amorphous Si–Al–O–N (28.9 at.% Si, 12.4 at.% Al, 23.5 at.% O and 35.2 at.% N) was studied in r2SCAN (remark: a learned potential made the glass), where its static dielectric constant equals 7.60. Fe₃Al₁₃ intermetallic (R3c, #161) was studied in r2SCAN, where its formation energy equals -0.16 eV per atom. Within r2SCAN, La₃Ru₂Pd intermetallic (P4/mmm, #123) is found to have a resistivity times mean free path along worst axis of 62.1 ×10⁻¹⁶ Ω m². Within PET-MAD-S 1.6 (machine-learned potential), TiRhPt (P63/mmc) is found to have a bulk modulus of 198 GPa. C₁₈H₁₀Cl₆N₄ (C2/c, #15) was studied in r²SCAN+rVV10, where its mean Bader basin volume (C) equals 9.5 Å³, its mean Bader basin volume (H) equals 6.0 Å³, its mean Bader basin volume (N) equals 15.0 Å³ and its mean Bader basin volume (Cl) equals 29.6 Å³. Within rVV10, Na (Im-3m) (-1.5% biaxial strain in the (111) plane) is found to have a density of states within about 0.2 eV of the Fermi level of 0.439 states/eV per atom, a mean Fermi velocity of 10.95 10⁵ m/s, a Drude plasma energy (mean over directions) of 6.231 eV, a Drude plasma energy (in the basal plane) of 6.233 eV, a Drude plasma energy (along c) of 6.228 eV and a resistivity times mean free path, ρλ (mean over directions) of 13.37 10⁻¹⁶ Ω m². Measurements on unstrained Na (Im-3m) find a plasma energy of 5.7 eV (by fitting optical data) and a plasma energy of 5.91 eV (from optical plasma edge, core polarisation neglected). Within HSE06, O₂Si (Cc, #9) is found to have a calculated smallest direct gap of 7.520 eV. In experiments on O2Si (P42/mnm), the optical gap is 8.75 eV (single crystal, 290 K, optical absorption threshold). WFe₃ intermetallic (P4/mmm, #123) was studied in TPSS, where its density of states within about 0.2 eV of the Fermi level equals 0.688 states/eV per atom, its mean Fermi velocity equals 3.223 10⁵ m/s, its spin polarisation near the Fermi level equals 21.82 % and its largest spin moment on one atom equals 2.571 μB. A (100)-oriented surface of GeSc₅Te₅ (C2/m, #12) (12.1 Å film) was studied in r2SCAN, where its surface energy equals 0.95 J/m². Within PET-OMat-S (machine-learned potential), AlAsGa₂Sb₂ (I-4m2, #119) (-2% uniaxial strain along [110]) is found to have a lowest optical phonon at the zone centre (negative if imaginary) of 29.68 cm⁻¹. titanium germanide (Ti₅Ge) (Cmmm, #65) was studied in PBEsol, where its volume equals 15.9 Å³ per atom. Within r²SCAN+rVV10, amorphous In80Zn20 oxide (remark: a learned potential made the glass; this method failed its lab check; its conductivities tend to be low) is found to have a Allen-Feldman thermal conductivity at 300 K of 0.817 W/(m K) and a thermal diffusivity at 300 K of 0.322 mm²/s.